Simulation summary

| Crystal | Symmetry | Case | Functional | Remark | Result | measured |
|---|---|---|---|---|---|---|
| L21 ScAu$_2$Al | - | - | r2SCAN | - | Drude plasma energy 6.3 eV; rms electron speed at E$_F$ 0.75 ×10⁶ m/s; N(E$_F$) for both spins 0.47 per eV per atom; electron–phonon mass-enhancement parameter λ 1.37; electron–phonon transport coupling constant λ$_{tr}$ 1.43; λ$_{tr}$-weighted median phonon energy 3.7 meV | electron–phonon coupling constant = 0.77 (by McMillan's formula, inverted McMillan formula from Tc and the Debye temperature) |
| dysprosium selenide Dy$_4$Se$_3$ | R$\bar{3}$m | - | r2SCAN | - | Drude plasma frequency calculated with r2SCAN 2.44 eV; line resistivity at 8 nm linewidth and 300 K (square cross-section, r2SCAN) 104.4 μΩ cm; r2SCAN electron-phonon resistivity at 77 K in the Ziman approximation 17.49 μΩ cm; τ$_{Drude}$(300 K) 10.0 fs; r2SCAN relative temperature coefficient of the electron-phonon resistivity, d(ln ρ)/dT, at room temperature 0.344 % per K; resistivity ratio of the least conductive to the most conductive direction at the r2SCAN level 2.07 | - |
| NaCl-type NdSb (100) grown on cubic BaZrO$_3$ (100) | - | - | r2SCAN+rVV10 | - | d$_{min}$ (film–substrate) 2.49 Å; interface dipole potential 1.54 eV | - |
| Sr2LuYAl2Ti2O12 | P1 | - | r2SCAN | - | net spin moment 0.0 μB/atom | - |
| yttrium copper silicide YCuSi | P$\bar{6}$m2 | - | r2SCAN | - | Re ε$_r$ at 633 nm wavelength -6.4; absorptive part ε$_2$ of the complex permittivity for 633 nm light 7.4 | - |
| Pnma Cr3C2(100) on I4mm Pb2ZrTiO6(110) [perovskite (100)] | - | - | r2SCAN+rVV10 | this method failed a lab check: work of separation | W$_{sep}$ 2.66 J m-2 | - |
| Ga1 O1 P1 Zn1 | P2$_1$ | - | r2SCAN+rVV10 | - | formation energy from the elements -1.1 eV/atom | - |
| B1 F1 S1 | Pnnm | - | HSE06+D3 | - | calculated band-gap energy 5.2 eV | - |
| ordered NbSn$_{1.5}$Ge$_{0.5}$ | Fdd2 | +1.2% uniaxial deformation along [001] | HSE06 | - | average DOS within approximately ±0.4 eV of the Fermi level 0.415 states/eV per atom | - |
| mullite-type Al$_5$O$_6$(BO$_3$) | - | - | r2SCAN | - | electron density-of-states effective mass 0.50 m₀; effective conduction band density of states (300 K) 8.8e+18 cm^-3; energy separation to the next conduction band 1.84 eV; m$_h$ 11 m₀; hole density-of-states effective mass 12 m₀; effective density of states at the valence band edge at room temperature 1e+21 cm^-3 | - |
| Mn-Au-Zn compound MnAuZn | P$\bar{6}$2m | - | r2SCAN | - | electron occupation of the 3d subshell per manganese atom 5.6; Mn 3d-band center vs. E$_F$ (occupied states) -3.25 eV; electron occupation of the 5d subshell per gold atom 9.7; Au 5d-band center vs. E$_F$ (occupied states) -5.26 eV; electron occupation of the 3d subshell per zinc atom 10; Zn 3d-band center vs. E$_F$ (occupied states) -7.53 eV | - |
| Ba-Sr-In compound BaSr$_2$In$_3$ | P4/mmm | - | r2SCAN | - | volume-specific absorption cross-section σ$_{abs}$/V of a small sphere in H₂O (400–700 nm) 30 μm²/μm³; volume-specific absorption cross-section σ$_{abs}$/V of a small sphere in H₂O (700–1350 nm) 7.1 μm²/μm³ | - |
| C$_{18}$H$_{14}$AuCl$_2$PS | P$\bar{1}$ | - | r2SCAN+rVV10 | - | cell volume per atom 12 A^3/atom | - |
| hexagonal MoSe$_2$ (0001) grown on SnSe (010) [Cmcm] | - | - | r2SCAN+rVV10 | - | W$_{sep}$ 0.42 J m-2; d$_{min}$ (film–substrate) 3.49 Å; interface dipole potential 0.16 eV | - |
| Ta-Rh-Co-Zn compound TaRhCoZn | F$\bar{4}$3m | - | PBEsol+SOC | - | average DOS within approximately ±0.2 eV of the Fermi level 0.754 states/eV per atom; maximum spin magnetic moment on a single atom 0.478 Bohr magnetons; highest atom-resolved orbital moment m$_L$ in absolute value 0.017 Bohr magnetons | - |
| Mn3 O12 Si3 V2 | P$\bar{1}$ | - | r2SCAN+U | - | calculated band-gap energy 1.4 eV | - |
| magnesium nickel silicide MgNi$_4$Si$_6$ | I$\bar{4}$2m | - | r2SCAN | - | bare Drude plasma energy 4.28 eV; lowest bare plasma energy over all polarisations 3.12 eV; energy of the lowest-lying plasmon 19.55 eV; solar energy absorption of an opaque layer 42 %; visible transmittance T$_{vis}$ at a film thickness of 10 nm 31 %; width of the photon-energy range with hyperbolic dispersion 0.00 eV | - |
| Pb3I4Br2 | R-3m | - | r2SCAN+rVV10 | - | nearest-neighbour Pb–Br distance 3.05 Å; nearest-neighbour Pb–I distance 3.23 Å | - |
| CaMg2P2 | P-3m1 | - | r2SCAN | - | θ$_D$ from elastic constants 527.3 K | - |
| ordered W$_{0.5}$Mo$_{0.5}$Te$_2$ | Pmn2$_1$ | nanosheet, 2-layer slab | optB88-vdW | - | work function Φ 4.7 eV | - |
| RbLuCuS3 | Cmcm | - | HSE06 | - | calculated band-gap energy 0.4 eV | - |
| Ga2 Mn1 S3 Te1 | P1 | - | r2SCAN | - | C$_{45}$ -1.2 GPa; C$_{46}$ -0.5 GPa; C$_{56}$ 2.8 GPa | - |
| zinc beryllium telluride ZnBeTe$_2$ | P$\bar{4}$m2 | - | r2SCAN+rVV10 | - | formation energy relative to the convex hull 18 meV/atom; cohesive energy per atom 3.12 eV/atom; density ρ 5.43 g/cm3; ΔH$_f$ (incl. SOC) -0.469 eV/atom | - |
| C1 O3 Ti3 | P2$_1$/m | - | r2SCAN | - | mean Ti Bader volume 7.7 Å³; mean C Bader volume 12.0 Å³; mean O Bader volume 13.1 Å³ | - |